Computed values

r2SCAN + SOC gives n-type conduction in CaAl$_{2}$Te$_{4}$ (P4/nbm, no. 125) a (S²σ/τ)_max at room temperature subject to abs(S) ≥ 100 μV/K of 3.4 ×10¹⁰ W/(m K² s).
r2SCAN+rVV10 predicts that Ag(001)/Al$_{2}$O$_{3}$(11−20) (corundum structure) (remark: this method failed a lab check: a work of adhesion's change between two substrates) has a work of interfacial separation per unit area of 0.90 J m⁻², an adhesion energy W$_{ad}$ (capped at twice the metal's surface energy) of 0.90 J m⁻² and an equilibrium contact angle of 108 deg. As measured, Ag on Al2O3 (a-Al2O3) has a work of adhesion of 0.323 J/m² (liquid metal).
r2SCAN+rVV10 gives the (10-1) facet of RaGeS$_{3}$ (P2$_{1}$/c, no. 14) (remark: perhaps lowered by a distortion) a surface energy per unit area of 0.50 J m⁻².
PBEsol predicts that Be$_{3}$Zn$_{2}$Te$_{5}$ (R3m, no. 160) has a static dielectric constant of 9.7.
r2SCAN+U predicts that MgCo5(P2O7)4 (P1) has a net magnetization of 0.00 Bohr magnetons per atom.
r2SCAN gives MgScAlSe4 (Imma) (remark: the crystal is unstable) a reaction energy for release of solid selenium of 1.54 eV per Se atom.
r2SCAN+rVV10 gives C14H16F2N2O3 (P-1) a minimum carbon–hydrogen bond distance d$_{min}$ of 1.08 angstrom, a minimum carbon–oxygen bond distance d$_{min}$ of 1.21 angstrom, a minimum carbon–fluorine bond distance d$_{min}$ of 1.35 angstrom and a minimum carbon–nitrogen bond distance d$_{min}$ of 1.36 angstrom.
r2SCAN+D3(BJ)-ATM predicts that davemaoite (CaSiO$_{3}$) (Pm-3m, no. 221) has an atomic volume of 9.0 Å^3/atom. Experiment gives CaSiO3 (P-1) a volume of 12.18 Å³/atom (diffraction).